Calculated properties

## zircon-type TaBO4
first-order quasi-harmonic phonons in HSE06 (with r²SCAN's k-mesh correction) results
mean linear thermal expansion at 300 K by HSE06: 3.0 10⁻⁶/K
mean linear thermal expansion from 300 to 1000 K by HSE06: 4.4 10⁻⁶/K
mean Grüneisen parameter at 300 K by HSE06: 0.93
thermal pressure coefficient at 300 K by HSE06: 2.57 MPa/K
Reuss bulk modulus at 300 K by HSE06: 287.7 GPa
heat capacity at constant pressure at 300 K by HSE06: 88.2 J/(mol K)

## Mg4P6N12S (I-43m)
first-order quasi-harmonic phonons in HSE06 (with r²SCAN's k-mesh correction) results
mean linear thermal expansion at 300 K by HSE06: 2.6 10⁻⁶/K
mean linear thermal expansion from 300 to 1000 K by HSE06: 4.2 10⁻⁶/K
mean Grüneisen parameter at 300 K by HSE06: 0.61
thermal pressure coefficient at 300 K by HSE06: 1.18 MPa/K
Reuss bulk modulus at 300 K by HSE06: 150.8 GPa
heat capacity at constant pressure at 300 K by HSE06: 334 J/(mol K)

## orthorhombic LaSi3N5 (P2_12_12_1)
first-order quasi-harmonic phonons in HSE06 (with r²SCAN's k-mesh correction) results
mean linear thermal expansion at 300 K by HSE06: 3.9 10⁻⁶/K
mean linear thermal expansion from 300 to 1000 K by HSE06: 5.2 10⁻⁶/K
mean Grüneisen parameter at 300 K by HSE06: 0.96
thermal pressure coefficient at 300 K by HSE06: 2.02 MPa/K
Reuss bulk modulus at 300 K by HSE06: 172.4 GPa
heat capacity at constant pressure at 300 K by HSE06: 135.9 J/(mol K)

## cubic ordered Mg0.25Zn0.75Se (P-43m)
first-order quasi-harmonic phonons in HSE06 (with r²SCAN's k-mesh correction) results
mean linear thermal expansion at 300 K by HSE06: 7.6 10⁻⁶/K
mean linear thermal expansion from 300 to 1000 K by HSE06: 8.1 10⁻⁶/K
mean Grüneisen parameter at 300 K by HSE06: 0.81
thermal pressure coefficient at 300 K by HSE06: 1.31 MPa/K
Reuss bulk modulus at 300 K by HSE06: 56.7 GPa
heat capacity at constant pressure at 300 K by HSE06: 47.2 J/(mol K)

## tetragonal Hf2Co2SbAs (I-42d)
first-order quasi-harmonic phonons in HSE06 (with r²SCAN's k-mesh correction) results
mean linear thermal expansion at 300 K by HSE06: 7.4 10⁻⁶/K
mean linear thermal expansion from 300 to 1000 K by HSE06: 7.8 10⁻⁶/K
mean Grüneisen parameter at 300 K by HSE06: 1.60
thermal pressure coefficient at 300 K by HSE06: 3.62 MPa/K
Reuss bulk modulus at 300 K by HSE06: 160.1 GPa
heat capacity at constant pressure at 300 K by HSE06: 141.0 J/(mol K)

## rhombohedral Sc4Ir2Pd (R-3m)
first-order quasi-harmonic phonons in HSE06 (with r²SCAN's k-mesh correction) results
mean linear thermal expansion at 300 K by HSE06: 9.6 10⁻⁶/K
mean linear thermal expansion from 300 to 1000 K by HSE06: 10.1 10⁻⁶/K
mean Grüneisen parameter at 300 K by HSE06: 1.73
thermal pressure coefficient at 300 K by HSE06: 3.61 MPa/K
Reuss bulk modulus at 300 K by HSE06: 123.1 GPa
heat capacity at constant pressure at 300 K by HSE06: 169.4 J/(mol K)

## chalcopyrite MgSiAs2
first-order quasi-harmonic phonons in HSE06 (with r²SCAN's k-mesh correction) results
mean linear thermal expansion at 300 K by HSE06: 4.5 10⁻⁶/K
mean linear thermal expansion from 300 to 1000 K by HSE06: 5.3 10⁻⁶/K
mean Grüneisen parameter at 300 K by HSE06: 0.55
thermal pressure coefficient at 300 K by HSE06: 0.86 MPa/K
Reuss bulk modulus at 300 K by HSE06: 63.7 GPa
heat capacity at constant pressure at 300 K by HSE06: 88.8 J/(mol K)

## monoclinic ordered ZrGe0.25Si0.75 (P2_1/m)
first-order quasi-harmonic phonons in HSE06 (with r²SCAN's k-mesh correction) results
mean linear thermal expansion at 300 K by HSE06: 7.4 10⁻⁶/K
mean linear thermal expansion from 300 to 1000 K by HSE06: 8.1 10⁻⁶/K
mean Grüneisen parameter at 300 K by HSE06: 1.57
thermal pressure coefficient at 300 K by HSE06: 3.27 MPa/K
Reuss bulk modulus at 300 K by HSE06: 144.4 GPa
heat capacity at constant pressure at 300 K by HSE06: 45.0 J/(mol K)

## ScAlO3 perovskite (Pnma)
first-order quasi-harmonic phonons in HSE06 (with r²SCAN's k-mesh correction) results
mean linear thermal expansion at 300 K by HSE06: 7.3 10⁻⁶/K
mean linear thermal expansion from 300 to 1000 K by HSE06: 9.1 10⁻⁶/K
mean Grüneisen parameter at 300 K by HSE06: 1.53
thermal pressure coefficient at 300 K by HSE06: 4.75 MPa/K
Reuss bulk modulus at 300 K by HSE06: 215.7 GPa
heat capacity at constant pressure at 300 K by HSE06: 88.5 J/(mol K)
observed: linear thermal expansion coefficient = 9 10⁻⁶/K (283 to 1373 K, high-temperature X-ray powder diffraction), bulk modulus = 232 GPa (orthorhombic perovskite, 298 K)

## cubic Ag9Zn2Si2 (I-43m)
first-order quasi-harmonic phonons in HSE06 (with r²SCAN's k-mesh correction) results
mean linear thermal expansion at 300 K by HSE06: 23.3 10⁻⁶/K
mean Grüneisen parameter at 300 K by HSE06: 2.44
thermal pressure coefficient at 300 K by HSE06: 5.82 MPa/K
Reuss bulk modulus at 300 K by HSE06: 76.4 GPa
heat capacity at constant pressure at 300 K by HSE06: 333 J/(mol K)
volume at 300 K with vibrations by HSE06: 17.24 Å³ per atom

## Ti2GeC MAX phase (P63/mmc)
first-order quasi-harmonic phonons in HSE06 (with r²SCAN's k-mesh correction) results
mean linear thermal expansion at 300 K by HSE06: 7.7 10⁻⁶/K
mean linear thermal expansion from 300 to 1000 K by HSE06: 8.88 10⁻⁶/K
mean Grüneisen parameter at 300 K by HSE06: 1.57
thermal pressure coefficient at 300 K by HSE06: 3.94 MPa/K
Reuss bulk modulus at 300 K by HSE06: 167.1 GPa
heat capacity at constant pressure at 300 K by HSE06: 80.4 J/(mol K)
observed: linear thermal expansion coefficient = 10.3 10⁻⁶/K (211 MAX phase, along a, high-temperature diffraction), bulk modulus = 211 GPa (MAX phase)

## delafossite CuGaO2 (R-3m)
first-order quasi-harmonic phonons in HSE06 (with r²SCAN's k-mesh correction) results
mean linear thermal expansion at 300 K by HSE06: 7.0 10⁻⁶/K
mean linear thermal expansion from 300 to 1000 K by HSE06: 8.5 10⁻⁶/K
mean Grüneisen parameter at 300 K by HSE06: 1.14
thermal pressure coefficient at 300 K by HSE06: 3.30 MPa/K
Reuss bulk modulus at 300 K by HSE06: 156.2 GPa
heat capacity at constant pressure at 300 K by HSE06: 78.0 J/(mol K)
observed: bulk modulus = 202 GPa (delafossite, powder)

## 3R-CuAlO2
first-order quasi-harmonic phonons in HSE06 (with r²SCAN's k-mesh correction) results
mean linear thermal expansion at 300 K by HSE06: 6.2 10⁻⁶/K
mean linear thermal expansion from 300 to 1000 K by HSE06: 8.2 10⁻⁶/K
mean Grüneisen parameter at 300 K by HSE06: 1.09
thermal pressure coefficient at 300 K by HSE06: 3.20 MPa/K
Reuss bulk modulus at 300 K by HSE06: 169.7 GPa
heat capacity at constant pressure at 300 K by HSE06: 71.2 J/(mol K)
observed: linear thermal expansion coefficient = 11.2 10⁻⁶/K (delafossite, along a, 298 to 1273 K), bulk modulus = 200 GPa (high-pressure X-ray diffraction)

## rhombohedral CuZrNS (R-3m)
first-order quasi-harmonic phonons in HSE06 (with r²SCAN's k-mesh correction) results
mean linear thermal expansion at 300 K by HSE06: 11.8 10⁻⁶/K
mean linear thermal expansion from 300 to 1000 K by HSE06: 12.8 10⁻⁶/K
mean Grüneisen parameter at 300 K by HSE06: 2.01
thermal pressure coefficient at 300 K by HSE06: 4.91 MPa/K
Reuss bulk modulus at 300 K by HSE06: 134.6 GPa
heat capacity at constant pressure at 300 K by HSE06: 86.0 J/(mol K)

## orthorhombic BiSc3Te2 (Immm)
first-order quasi-harmonic phonons in HSE06 (with r²SCAN's k-mesh correction) results
mean linear thermal expansion at 300 K by HSE06: 14.4 10⁻⁶/K
mean linear thermal expansion from 300 to 1000 K by HSE06: 15.0 10⁻⁶/K
mean Grüneisen parameter at 300 K by HSE06: 1.825
thermal pressure coefficient at 300 K by HSE06: 2.87 MPa/K
Reuss bulk modulus at 300 K by HSE06: 64.2 GPa
heat capacity at constant pressure at 300 K by HSE06: 150.0 J/(mol K)

## rock salt HfC
first-order quasi-harmonic phonons in HSE06 (with r²SCAN's k-mesh correction) results
mean linear thermal expansion at 300 K by HSE06: 5.5 10⁻⁶/K
mean linear thermal expansion from 300 to 1000 K by HSE06: 6.5 10⁻⁶/K
mean Grüneisen parameter at 300 K by HSE06: 1.61
thermal pressure coefficient at 300 K by HSE06: 4.02 MPa/K
Reuss bulk modulus at 300 K by HSE06: 240.4 GPa
heat capacity at constant pressure at 300 K by HSE06: 38.0 J/(mol K)
observed: linear thermal expansion coefficient = 6.3 10⁻⁶/K (rock salt), bulk modulus = 241 GPa (298 K), heat capacity = 38.2 J/(mol K)

## CaFe2O4-type SrIn2O4
first-order quasi-harmonic phonons in HSE06 (with r²SCAN's k-mesh correction) results
mean linear thermal expansion at 300 K by HSE06: 9.6 10⁻⁶/K
mean linear thermal expansion from 300 to 1000 K by HSE06: 10.8 10⁻⁶/K
mean Grüneisen parameter at 300 K by HSE06: 1.59
thermal pressure coefficient at 300 K by HSE06: 4.09 MPa/K
Reuss bulk modulus at 300 K by HSE06: 139.4 GPa
heat capacity at constant pressure at 300 K by HSE06: 147.0 J/(mol K)

## anatase-type ZrO2 (I41/amd)
first-order quasi-harmonic phonons in HSE06 (with r²SCAN's k-mesh correction) results
mean linear thermal expansion at 300 K by HSE06: 2.1 10⁻⁶/K
mean linear thermal expansion from 300 to 1000 K by HSE06: 3.1 10⁻⁶/K
mean Grüneisen parameter at 300 K by HSE06: 0.52
thermal pressure coefficient at 300 K by HSE06: 1.15 MPa/K
Reuss bulk modulus at 300 K by HSE06: 185.7 GPa
heat capacity at constant pressure at 300 K by HSE06: 57.0 J/(mol K)
observed: ZrO2 (ZrO2 type, 7-coordinated, P21/c): bulk modulus = 210 GPa; ZrO2 (phase not stated): linear thermal expansion coefficient = 10.5 10⁻⁶/K (engineering ceramic), heat capacity = 56.1 J/(mol K) (300 K, tabulated as constant-volume specific heat)

## tetragonal Sc2NiIn8 (P4/mmm)
first-order quasi-harmonic phonons in HSE06 (with r²SCAN's k-mesh correction) results
mean linear thermal expansion at 300 K by HSE06: 18.6 10⁻⁶/K
mean Grüneisen parameter at 300 K by HSE06: 2.02
thermal pressure coefficient at 300 K by HSE06: 3.75 MPa/K
Reuss bulk modulus at 300 K by HSE06: 63.8 GPa
heat capacity at constant pressure at 300 K by HSE06: 278 J/(mol K)
volume at 300 K with vibrations by HSE06: 22.15 Å³ per atom

## ScSbO4 (Cmmm)
first-order quasi-harmonic phonons in HSE06 (with r²SCAN's k-mesh correction) results
mean linear thermal expansion at 300 K by HSE06: 4.2 10⁻⁶/K
mean linear thermal expansion from 300 to 1000 K by HSE06: 5.5 10⁻⁶/K
mean Grüneisen parameter at 300 K by HSE06: 0.88
thermal pressure coefficient at 300 K by HSE06: 2.25 MPa/K
Reuss bulk modulus at 300 K by HSE06: 179.4 GPa
heat capacity at constant pressure at 300 K by HSE06: 109.8 J/(mol K)

## Zn2SiO4 (I-42d)
first-order quasi-harmonic phonons in HSE06 (with r²SCAN's k-mesh correction) results
mean linear thermal expansion at 300 K by HSE06: 2.6 10⁻⁶/K
mean linear thermal expansion from 300 to 1000 K by HSE06: 4.0 10⁻⁶/K
mean Grüneisen parameter at 300 K by HSE06: 0.44
thermal pressure coefficient at 300 K by HSE06: 1.13 MPa/K
Reuss bulk modulus at 300 K by HSE06: 143.5 GPa
heat capacity at constant pressure at 300 K by HSE06: 123.2 J/(mol K)
observed: Zn2SiO4 (phenakite type, R-3): heat capacity = 123.4 J/(mol K); Zn2SiO4 (willemite, R-3): linear thermal expansion coefficient = 3 10⁻⁶/K, Grüneisen parameter = 0.52 (high-temperature limit, thermal expansion)

## rhombohedral Ga2BP3N8 (R3)
first-order quasi-harmonic phonons in HSE06 (with r²SCAN's k-mesh correction) results
mean linear thermal expansion at 300 K by HSE06: 1.9 10⁻⁶/K
mean linear thermal expansion from 300 to 1000 K by HSE06: 3.5 10⁻⁶/K
mean Grüneisen parameter at 300 K by HSE06: 0.60
thermal pressure coefficient at 300 K by HSE06: 1.35 MPa/K
Reuss bulk modulus at 300 K by HSE06: 239.7 GPa
heat capacity at constant pressure at 300 K by HSE06: 190 J/(mol K)

## antiperovskite Lu3AlC
first-order quasi-harmonic phonons in HSE06 (with r²SCAN's k-mesh correction) results
mean linear thermal expansion at 300 K by HSE06: 7.7 10⁻⁶/K
mean linear thermal expansion from 300 to 1000 K by HSE06: 8.3 10⁻⁶/K
mean Grüneisen parameter at 300 K by HSE06: 1.20
thermal pressure coefficient at 300 K by HSE06: 2.10 MPa/K
Reuss bulk modulus at 300 K by HSE06: 89.7 GPa
heat capacity at constant pressure at 300 K by HSE06: 113.5 J/(mol K)

## rhombohedral CaCN2 (R-3m)
first-order quasi-harmonic phonons in HSE06 (with r²SCAN's k-mesh correction) results
mean linear thermal expansion at 300 K by HSE06: 10.2 10⁻⁶/K
mean linear thermal expansion from 300 to 1000 K by HSE06: 11.4 10⁻⁶/K
mean Grüneisen parameter at 300 K by HSE06: 1.06
thermal pressure coefficient at 300 K by HSE06: 2.01 MPa/K
Reuss bulk modulus at 300 K by HSE06: 64.3 GPa
heat capacity at constant pressure at 300 K by HSE06: 68.4 J/(mol K)
observed: heat capacity = 83.24 J/(mol K) (298.15 K)